We ran DFT-PBE on fluorite-type PtGa2 (space group Fm-3m) (on the lattice of PtAl2) and found that its calculated band gap is 0.0 eV. Experiment gives unstrained PtGa2 (CaF2 type, Fm-3m) a band gap of 0 eV (a metal, no gap).
We ran DFT-HSE06 on SnMn3K2As4 (space group Cm, no. 8) and found that its calculated band gap is 0.7 eV.
We ran r²SCAN+rVV10 on Rh2LaGe2 (space group I4/mmm, no. 139) and found that its calculated band gap is 0.0 eV.
When Ac2O3 (space group P-3m1) is calculated with DFT-HSE06, the calculated band gap is 5.0 eV.
We ran HSE06+D3 on Na2HSI (space group R3m) and found that its calculated band gap is 4.8 eV.
We ran HSE06@PBE on GaInN2 (space group P3m1, no. 156) (-1% biaxial strain in the (0001) plane) and found that its calculated band gap is 1.2 eV. As measured, In0.5Ga0.5N (alloy, wurtzite, P63mc) has a band gap of 1.75 eV (film, 295 K, optical absorption).
When WPbBa2O6 (space group R-3, no. 148) is calculated with DFT-HSE06, the calculated band gap is 3.1 eV.
We ran HSE06@PBE on perovskite TaKO3 (at 15 GPa) and found that its calculated band gap is 4.1 eV. Measurements on TaKO3 (cubic perovskite, Pm-3m) at ambient pressure find a band gap of 3.62 eV (286 K, second of two analyses of same data, Faraday effect).
When orthorhombic LaYO3 (space group Pnma) is calculated with DFT-HSE06, the calculated band gap is 6.3 eV.
We ran HSE06+D3 on Y2CH2 (space group P-3m1) and found that its calculated band gap is 0.0 eV.
When SrBa5C12O12N12 (space group R32, no. 155) is calculated with DFT-HSE06, the calculated band gap is 6.0 eV.
We ran DFT-HSE06 on AuCuI4 (space group P2/c, no. 13) (no spin) and found that its calculated band gap is 0.6 eV.